DFT results

formula	symmetry	case	experiment	method	remark	result
TiMnIrSn(110) surface	F-43m, No. 216	d_slab = 8.7 Å	-	DFT-HSE06	doubtful	largest spin moment on one atom 4.322 μB
molybdenum pentafluoride	C2/c, No. 15	-	-	rVV10	-	largest spin moment on one atom 0.579 μB
plutonium dioxide	I41/amd, No. 141	-	-	PBEsol+SOC	-	largest spin moment on one atom 3.807 μB; largest orbital moment on one atom, in size 2.398 μB
Pb2FeNbO6	Fm-3m	-	PbFe0.5Nb0.5O3 (alloy, rhombohedral perovskite, R3): ordered moment 2.55 μB (polycrystal, for Fe, 4.2 K, neutron diffraction)	DFT-HSE06	not the ground state; doubtful: two programs disagree under PBEsol	largest spin moment on one atom 4.197 μB
ScNiF6	R-3	-	-	DFT-HSE06	-	largest spin moment on one atom 2.385 μB
YCoF6	R-3, No. 148	-	-	DFT-HSE06	-	largest spin moment on one atom 3.340 μB
CuFeS2	I-4	+4.5% uniaxial strain along [001], other dimensions held	CuFeS2 (I-42d): ordered moment 3.57 μB (for Fe, at 4.2 K, by neutron diffraction, on a powdered natural specimen)	DFT-HSE06	-	largest spin moment on one atom 3.671 μB
manganese thiochromite	P-1, No. 2	cell parameters taken from MnCr2Se4	unstrained MnCr2S4 (Fd-3m): ordered moment 4.7 μB (for Mn, at 4.2 K, by neutron diffraction)	DFT (LDA)	-	largest spin moment on one atom 4.445 μB
MgNi3F8	R-3m, No. 166	2D sheet, layer count 2	-	rev-vdW-DF2	-	largest spin moment on one atom 1.664 μB
CuC4N2H4Cl2	C2/m, No. 12	P = 3 GPa	-	PBEsol+D3(BJ)	-	largest spin moment on one atom 0.521 μB
Li2Gd2Fe5Cu3	Pmmm, No. 47	-	-	PBE+U	-	largest spin moment on one atom 7.110 μB
Fr2KNiF6	I4/mmm, No. 139	-	-	EV93	-	largest spin moment on one atom 0.793 μB
Cu2Cr3SbSe8	R-3m, No. 166	parallel (FM) spin order	-	OFR2	-	largest spin moment on one atom 2.901 μB
CrPt5	P4/mmm	+1% biaxial strain in the (001) plane, other dimensions held	-	WC	doubtful	largest spin moment on one atom 0.529 μB
HfAl2Mn3	P4/mmm, No. 123	-	-	LDA (VWN)	doubtful: the result may owe much to the strain of another method's geometry	largest spin moment on one atom 2.441 μB
Mn3Cu3Se8	R-3m, No. 166	120° magnetic order	-	DFT-PBEsol	-	largest spin moment on one atom 2.580 μB; energy relative to the parallel start 28.44 meV per Mn atom; density of states within about 0.4 eV of the Fermi level 0.586 states/eV per atom
SrMnF6(11-20) surface	R-3m, No. 166	d_slab = 7.1 Å	-	HISS	-	largest spin moment on one atom 2.650 μB